Simulation summary

r²SCAN+rVV10 run on chromium tin telluride CrSnTe3 (R-3, no. 148) finished: cell volume per atom = 29.4 Å³/atom
r²SCAN run on Ga3In3NP4As (P1, no. 1), -1.5% (010) biaxial strain finished: cell volume per atom = 21.0 Å³/atom
r²SCAN run on Hf2IrPdSi2 (Pmn21) finished: cell volume per atom = 15.8 Å³/atom
r²SCAN run on magnesium selenate (MgSeO4) (I-4, no. 82) finished: cell volume per atom = 18.5 Å³/atom
GGA-PBEsol run on beryllium zinc selenide BeZnSe2 (R3m, no. 160), uniaxially strained by +3% along [0001] finished: cell volume per atom = 19.9 Å³/atom
r²SCAN run on Ni2AlSi (P63/mmc) finished: cell volume per atom = 12.0 Å³/atom
HSE06+D3(BJ) run on PtS2Cl6 (P-1, no. 2), 6 GPa finished: cell volume per atom = 20.1 Å³/atom
r²SCAN run on BaCa4Zn5 intermetallic (P4/mmm, no. 123) finished: cell volume per atom = 26.0 Å³/atom
r²SCAN run on Li3Ge3P7 (P21/m) finished: cell volume per atom = 19.7 Å³/atom
r²SCAN run on Ti5Co6Ga (Immm) finished: cell volume per atom = 13.0 Å³/atom
r²SCAN run on Li2YPuO6 (R-3) finished: cell volume per atom = 12.4 Å³/atom
r²SCAN+rVV10 run on Cu2CdSnTe2S2 (C2) finished: cell volume per atom = 25.0 Å³/atom
r²SCAN run on Ga2Al3P4As (Imm2) finished: cell volume per atom = 20.8 Å³/atom
PET-OMat-S (machine-learned potential) run on Ta3NbFe4Co4Ga4 (P-43m), at 2 GPa finished: cell volume per atom = 12.9 Å³/atom
vdW-DF3-opt2 run on sodium metaborate (NaBO2) (Cmc21, no. 36) finished: cell volume per atom = 12.9 Å³/atom [experiment: NaBO2 (R-3c): volume 11.08 Å³/atom (diffraction)]
r²SCAN run on gallium titanium tantalum oxide GaTiTaO6 (P42nm, no. 102) finished: cell volume per atom = 10.7 Å³/atom